talc-1A (Mg<sub>3</sub>Si<sub>4</sub>O<sub>10</sub>(OH)<sub>2</sub>); HSE06; computed electronic band gap: 7.30 eV
monoclinic Na<sub>2</sub>Cu<sub>2</sub>CrTe<sub>4</sub> (sodium copper chromium telluride) [C2/m]; HSE06; computed electronic band gap: 0.00 eV
monoclinic silicon monophosphide [C2/m]; HSE06; computed electronic band gap: 1.62 eV [experiment: SiP (Cmc21): band gap = 1.71 eV]
monoclinic Mo<sub>2</sub>O<sub>3</sub>(PO<sub>4</sub>)<sub>2</sub> [P2<sub>1</sub>/m]; r²SCAN; computed electronic band gap: 2.08 eV
orthorhombic Na<sub>2</sub>MgCl<sub>4</sub> (sodium magnesium chloride) [Cmmm]; evGW0@r²SCAN; computed electronic band gap: 8.72 eV
orthorhombic La<sub>3</sub>NSe<sub>3</sub> [Pnma]; HSE06; computed electronic band gap: 1.86 eV
Mg2ZnN2 [I4/mmm]; G0W0 with spin-orbit coupling; computed electronic band gap: 3.13 eV
triclinic C<sub>4</sub>H<sub>9</sub>NO<sub>2</sub>S [P-1]; r²SCAN+rVV10; computed electronic band gap: 4.61 eV
delafossite silver indium oxide; GW (G₀W₀@r²SCAN); computed electronic band gap: 1.84 eV [experiment: band gap = 2.05 eV (3-layer polytype, powder, diffuse reflectance)]
tetragonal RbHgF (rubidium mercury fluoride) [P4/nmm]; GGA-PBEsol; computed electronic band gap: 0.80 eV
orthorhombic La<sub>2</sub>YMgTe<sub>5</sub> (lanthanum yttrium magnesium telluride) [Cmc2<sub>1</sub>]; HSE06; computed electronic band gap: 0.00 eV
monoclinic CoMnO<sub>4</sub> (cobalt manganese oxide) [P2/m]; HSE06; computed electronic band gap: 2.42 eV
monoclinic Pd<sub>2</sub>Cl<sub>5</sub>F<sub>3</sub> [Cm]; PBE0 (remark: doubtful); computed electronic band gap: 2.15 eV
monoclinic CaTl<sub>2</sub>I<sub>4</sub> (calcium thallium iodide) [C2/m], -2.4% uniaxial strain along [010]; HSE06; computed electronic band gap: 3.13 eV
monoclinic ZnBe<sub>2</sub>Se<sub>3</sub> (zinc beryllium selenide) [Cc]; HSE06; computed electronic band gap: 3.53 eV
monoclinic Na<sub>2</sub>NpTi<sub>2</sub>S<sub>6</sub> (sodium neptunium titanium sulfide) [C2/m]; HSE06; computed electronic band gap: 1.34 eV
monoclinic aluminium thiophosphate [P2<sub>1</sub>/c]; HSE06; computed electronic band gap: 3.43 eV
tetragonal SrNiPdSb<sub>2</sub> (strontium nickel palladium antimonide) [P4/nmm]; HSE06; computed electronic band gap: 0.00 eV
Cs2LiSrBr5 [Cmc21]; HSE06; computed electronic band gap: 5.50 eV
tetragonal BiSnF<sub>5</sub> (bismuth tin fluoride) [P4mm]; r²SCAN+rVV10; computed electronic band gap: 4.02 eV
monoclinic Ba<sub>4</sub>Bi<sub>3</sub>SbO<sub>12</sub> [C2/m]; HSE06; computed electronic band gap: 1.45 eV
rhombohedral K<sub>4</sub>La<sub>3</sub>PaS<sub>8</sub> (potassium lanthanum protactinium sulfide) [R-3m]; r²SCAN+rVV10; computed electronic band gap: 0.00 eV
trigonal W<sub>2</sub>Mo<sub>2</sub>S<sub>5</sub>Te<sub>3</sub> [P3m1]; HSE06+D3(BJ); computed electronic band gap: 0.39 eV
monoclinic TiReSn<sub>2</sub>S<sub>8</sub> (titanium rhenium tin sulfide) [C2/m]; r²SCAN; computed electronic band gap: 0.00 eV